Computed values

We ran r²SCAN + spin-orbit coupling on TaCoRuAl (F-43m) and found that its magnetic anisotropy constant is -1.08 MJ/m³ and its magnetic anisotropy energy is -0.37 meV per magnetic atom.

We ran DFT-r2SCAN on orthorhombic Y₆BiS₄ (Cmcm) and found that its interband ε2 (3 eV) is 5.2 and its interband ε2 (5 eV) is 5.1.

We ran r²SCAN+rVV10 on melt-quenched amorphous Hf-Si-O-N (cation ratio Hf:Si = 52:48, N/(N+O) = 0.5) (remark: a learned potential made the glass) and found that its Cahill-Pohl minimum thermal conductivity at 300 K is 1.1 W/(m K), its Cahill-Pohl minimum thermal conductivity at high temperature is 1.2 W/(m K), its longitudinal speed of sound is 5.71 km/s and its transverse speed of sound is 3.03 km/s.

When pyrochlore Lu₂Mn₂O₇ (temperature: 300) is calculated with r²SCAN+U, the share of the heat-carrying phonons' scattering that is by four-phonon collisions at 300 K by the Boltzmann equation in r2SCAN+U is 13.2 % and the free path beyond which half of the heat is carried at 300 K by the Boltzmann equation in r2SCAN+U is 57.3 nm.

When monoclinic SnSbSe₄ (P2/m) is calculated with r²SCAN+rVV10, the states at the Fermi level is 0.36 per eV per atom.

When Tl2Zr2SnSe6 (C2/m) is calculated with r²SCAN+rVV10, the energy above hull is 7 meV/atom, the cohesive energy is 4.39 eV/atom, the density is 6.23 g/cm³ and the formation energy with spin-orbit coupling is -1.053 eV/atom.

We ran r²SCAN+rVV10 on orthorhombic Nb₂B₃(010)/hexagonal AlN(11-20), lattice match 2 (remark: this method failed a lab check: work of separation) and found that its work of separation is 2.57 J/m².

We ran r²SCAN+D4 on tetragonal BaO2 (I4/mmm) (-0.75% uniaxial strain along [110]) and found that its volume is 16.4 Å³/atom. Experiment gives unstrained BaO2 (I4/mmm) a volume of 16.52 Å³/atom (diffraction).

When RaTcO3 (P63/mmc) is calculated with DFT-r2SCAN, the mean electron mass is 1.70 m_e.

When monoclinic Pd₅B₂(100)/monoclinic V₂Se₉(110) is calculated with r²SCAN+rVV10 (remark: this method failed a lab check: work of separation), the work of separation is 1.61 J/m².

We ran r²SCAN + spin-orbit coupling on SrZn2Sb2 (P-3m1) (remark: The undoped crystal's own electrons and holes change the coefficient by 10 μV/K or more up to 10²⁰ per cm³ at 300 K, up to 10²⁰ at 600 K and up to 10²⁰ at 900 K, and the second set's often at heavier doping and lower temperature too. Those values, of which some even have their sign reversed, hang on the overlap, and on giving electrons and holes the same relaxation time. r2SCAN can close a real gap. HSE06 gives these bands a gap of 0.13 eV) and found that its undoped conductivity over relaxation time (a, 300 K) is 9.4 ×10¹⁸ per Ω m s, its undoped conductivity over relaxation time (a, 600 K) is 13 ×10¹⁸ per Ω m s, its undoped conductivity over relaxation time (a, 900 K) is 17 ×10¹⁸ per Ω m s, its undoped conductivity over relaxation time (c, 300 K) is 2.1 ×10¹⁸ per Ω m s, its undoped conductivity over relaxation time (c, 600 K) is 2.9 ×10¹⁸ per Ω m s and its undoped conductivity over relaxation time (c, 900 K) is 4.0 ×10¹⁸ per Ω m s.

We ran DFT-r2SCAN on Fe2Pt (Fd-3m) and found that its states at the Fermi level is 0.47 per eV per atom.

We ran PET-OMat-S+D3(BJ) (machine-learned potential) on tetragonal Ga₄C₂SSe (I-4) (at the lattice parameters of Al₄C₂SSe) and found that its bulk modulus is 123 GPa.

When the (20-1) surface plane of monoclinic Zn(N₃)₂ (C2) is calculated with DFT-r2SCAN, the surface energy is 0.29 J/m2.

We ran DFT-r2SCAN on orthorhombic La₂Co₂In (Immm) and found that its electrons per atom (filled shells, In 5s) is 1.2, its band centre from the Fermi level (filled shells, In 5s) is -5.74 eV, its electrons per atom (filled shells, In 5p) is 2.3 and its band centre from the Fermi level (filled shells, In 5p) is -1.90 eV.

We ran optB88-vdW on Ta₄AlC₃ MAX phase and found that its lattice constant a is 3.101 Å and its lattice constant c is 24.696 Å. In the lab, Ta4AlC3 (P63/mmc) shows a = 3.087, c = 23.7 Å (β (413 MAX phase)).